{"compound": "tetragonal Pd3Ca2Sb4", "space_group": "I4/mmm", "method": "r2SCAN meta-GGA", "volume per atom [Å3/atom]": 23}
{"compound": "hexagonal Al3Pd2IrY3", "space_group": "P-62m", "method": "r2SCAN meta-GGA", "electron occupation of the 4d subshell per yttrium atom": 2.0, "Y 4d-band center vs. EF (occupied states) [eV]": -2.40, "electron occupation of the 5d subshell per iridium atom": 8.1, "Ir 5d-band center vs. EF (occupied states) [eV]": -2.90, "electron occupation of the 4d subshell per palladium atom": 9.3, "Pd 4d-band center vs. EF (occupied states) [eV]": -3.65}
{"compound": "MgZn2S3", "space_group": "Cmc21", "system": "(100) surface", "method": "RPBE", "Ead of H using RPBE [eV]": 1.84}
{"compound": "orthorhombic AuY4S2", "space_group": "Cmcm", "method": "r2SCAN meta-GGA", "remark": "metallic, and in good metals electrons carry most of the heat", "B/G": 1.89, "longitudinal acoustic velocity [km s⁻¹]": 4.80, "transverse elastic wave velocity vt [km s⁻¹]": 2.67, "mean sound velocity vm [km s⁻¹]": 2.98, "Debye temperature (ΘD) [K]": 306, "minimum lattice thermal conductivity [W/m-K]": 0.67}
{"compound": "cubic TiYBa2O6", "space_group": "Fm-3m", "method": "HSE06 hybrid DFT", "largest magnitude of the magnetisation integrated over one O-centred atomic sphere [μB]": 0.18}
{"compound": "tetragonal AlInP2(112) [zincblende (110)]/trigonal ZrSe2(0001) heterostructure", "method": "r2SCAN+rVV10 with HSE06 band edges", "valence band step from ZrSe2 to AlInP2 [eV]": 0.0215, "conduction band step from ZrSe2 to AlInP2 [eV]": 1.36}
{"compound": "Tb2Re3Si5", "space_group": "P4/mnc", "method": "r2SCAN meta-GGA", "mean Bader effective charge QB of Tb [e]": 1.57, "mean Bader effective charge QB of Re [e]": -0.81, "mean Bader effective charge QB of Si [e]": -0.14}
{"compound": "L12 SnNi3", "system": "under biaxial strain of +3% in the (001) plane, other dimensions fixed", "method": "r2SCAN meta-GGA", "remark": "without LO-TO splitting", "highest phonon wavenumber at q = 0 (without LO–TO splitting) [1/cm]": 230}
{"compound": "monoclinic MnTl2LiBr6", "space_group": "P21/c", "method": "r2SCAN+U+rVV10", "formation enthalpy [eV atom⁻¹]": -1.1}
{"compound": "orthorhombic TeO2", "space_group": "Fdd2", "method": "r2SCAN meta-GGA", "mean phonon frequency ⟨ω⟩ for Te atoms [1/cm]": 170, "mean phonon frequency ⟨ω⟩ for O atoms [1/cm]": 415}
{"compound": "orthorhombic NaVOF4·H2O", "space_group": "Pna21", "method": "r2SCAN meta-GGA", "distance to the convex hull [meV per atom]": 0.0, "E_coh [eV atom⁻¹]": 4.38, "density [g cm⁻³]": 2.67}
{"compound": "FrRb2PdF5", "space_group": "P4/mbm", "method": "r2SCAN meta-GGA", "total magnetic moment per atom [μB per atom]": 0.0}
{"compound": "AcPaPt2Ge2", "space_group": "P-3m1", "method": "HSE06 hybrid DFT", "theoretical band gap in the presence of spin-orbit coupling [eV]": 0.00}
{"compound": "monoclinic Pt8Rh2Co", "space_group": "C2/m", "method": "r2SCAN + spin-orbit coupling", "MAE density [MJ/m³]": 1.61, "magnetocrystalline anisotropy energy [meV per magnetic atom]": 1.6, "magnetocrystalline anisotropy field μ₀H_A [T]": 8.6, "magnetic hardness parameter": 3.03, "BH_max limit [kJ/m³]": 44, "net spin magnetization [T]": 0.47}
{"compound": "triclinic AuPtCl4", "space_group": "P-1", "method": "r2SCAN+rVV10 shifted to the HSE06 gap", "theoretical excess of the optical onset over the energy gap [eV]": 0.16, "direct absorption onset at α = 10 μm⁻¹ [eV]": 1.63, "photovoltaic efficiency limit of a 0.5 μm film from direct optical transitions [%]": 27.3}
{"compound": "tetragonal BeLi2SiTe4", "space_group": "I-4", "method": "r2SCAN+D3(BJ)-ATM", "softest optical mode frequency at q = 0 (negative if unstable) [1/cm]": 54.80, "direction-averaged optical dielectric constant": 6.365, "long-wavelength index of refraction (isotropic average)": 2.523, "birefringence (ne − no)": 0.077}
{"compound": "orthorhombic BeRbF3", "space_group": "P212121", "method": "HSE06 hybrid DFT", "theoretical lowest direct bandgap [eV]": 9.12, "theoretical band gap in the presence of spin-orbit coupling [eV]": 9.10}
{"compound": "monoclinic Sr6S5Se", "space_group": "C2/m", "system": "biaxially strained by +2.25% in the (001) plane", "method": "r2SCAN meta-GGA", "softest optical mode frequency at q = 0 (negative if unstable) [1/cm]": 91.78}
{"compound": "triclinic AlIn3As2Sb2", "space_group": "P1", "system": "neutral antisite Sb on the In sublattice (site 2 of 3), 32-atom supercell", "method": "HSE06 hybrid DFT", "theoretical energy gap between occupied and unoccupied states [eV]": 0.199}
{"compound": "trigonal Cr2MnBaO8", "space_group": "P-3m1", "method": "r2SCAN+U", "paramagnetic Curie temperature θp [K]": 23}
{"compound": "hexagonal Al3IrHf3Si2", "space_group": "P-62m", "method": "r2SCAN meta-GGA", "real dielectric function ε1(633 nm)": 9.3, "absorptive part ε2 of the complex permittivity for 633 nm light": 25}
{"compound": "tetragonal SnCo2Hf2", "space_group": "P4/mbm", "method": "r2SCAN meta-GGA", "formation enthalpy [eV atom⁻¹]": -0.4}
{"compound": "monoclinic Zr2NpPaN4", "space_group": "P2/m", "method": "r2SCAN meta-GGA", "Fermi-level density of states g(EF) in the presence of SOC [per eV per atom]": 0.51}
{"compound": "monoclinic Al7BN8", "space_group": "Cm", "method": "r2SCAN meta-GGA", "remark": "signs depend on the cell's orientation", "electro-optic tensor element r11 [pm/V]": -2.31, "electro-optic tensor element r62 [pm/V]": 1.08, "electro-optic tensor element r21 [pm/V]": 0.99, "electro-optic tensor element r42 [pm/V]": -0.89, "electro-optic tensor element r53 [pm/V]": 0.84, "electro-optic tensor element r31 [pm/V]": 0.72}
{"compound": "Zn2TeSe", "space_group": "P-4m2", "system": "Te on Se's site, in the growth that favours it most", "method": "r2SCAN+rVV10 with HSE06 band edges", "formation energy at the VBM for charge state 0 [eV]": -0.01}
{"compound": "monoclinic C16H6S6", "space_group": "C2/c", "system": "at 1.5 GPa", "method": "HSE06+D3(BJ)", "volume per atom [Å3/atom]": 11, "observed": "C16H6S6 (C2/c) at ambient pressure: volume 12.73 Å³/atom (160 K, diffraction)"}
{"compound": "tetragonal MoSi2(110)/orthorhombic SrBi2Ta2O9(100) stack", "method": "r2SCAN+rVV10", "shortest interatomic distance across the interface [Å]": 1.71, "interface dipole [eV]": -0.14}
{"compound": "MgZnSi2P4", "space_group": "I-4", "method": "r2SCAN meta-GGA", "root mean square atomic displacement (Mg, ∥ c, 298 K) [Å]": 0.108, "298 K rms displacement ⟨u_⊥c²⟩^(1/2) of magnesium atoms [Å]": 0.097, "root mean square atomic displacement (Zn, ∥ c, 298 K) [Å]": 0.101, "298 K rms displacement ⟨u_⊥c²⟩^(1/2) of zinc atoms [Å]": 0.097, "root mean square atomic displacement (Si, ∥ c, 298 K) [Å]": 0.078, "298 K rms displacement ⟨u_⊥c²⟩^(1/2) of silicon atoms [Å]": 0.080}
{"compound": "tetragonal Ga3Fe", "space_group": "P42/mnm", "system": "B replacing Ga, Wyckoff position 4c at (0, 0.5, 0), growth conditions giving the defect its lowest formation energy", "method": "r2SCAN with HSE06 band edges", "formation energy at the VBM for charge state 0 [eV]": 1.60}
{"compound": "Na2GeS3", "space_group": "P21/c", "method": "r2SCAN meta-GGA", "average on-site IFC (Na) [N/m]": 28, "average on-site IFC (Ge) [N/m]": 270, "average on-site IFC (S) [N/m]": 125}
{"compound": "tetragonal Ga3Au4La2Sb", "space_group": "P-4m2", "method": "r2SCAN meta-GGA", "mean Bader atomic volume of lanthanum [Å^3]": 22.9, "mean Bader atomic volume of gold [Å^3]": 25.2, "mean Bader atomic volume of gallium [Å^3]": 16.1, "mean Bader atomic volume of antimony [Å^3]": 24.5}
{"compound": "rhombohedral La7PCl12", "space_group": "R-3", "method": "r2SCAN+rVV10", "mean Bader effective charge QB of La [e]": 1.68, "mean Bader effective charge QB of P [e]": -2.29, "mean Bader effective charge QB of Cl [e]": -0.79}